In experiments on CF4 (C2/c) at ambient pressure, the volume is 13.28 Å³/atom (diffraction). At the HSE06+D3 level, CF4 phase II (P = 2 GPa) shows a volume of 11.3 Å³/atom. At the r²SCAN level, Ti3Cu4 (space group I4/mmm) shows a plasma energy ħω_p of 3.27 eV, a r.m.s. Fermi speed of 4.09 ×10⁵ m/s, a ρ0 × λ of 19.4 ×10⁻¹⁶ Ω m², a smallest principal plasma frequency of 1.80 eV, a largest intraband plasma frequency of 3.80 eV and a product of resistivity and electron mean free path along the most favourable axis of 14.4 ×10⁻¹⁶ Ω m².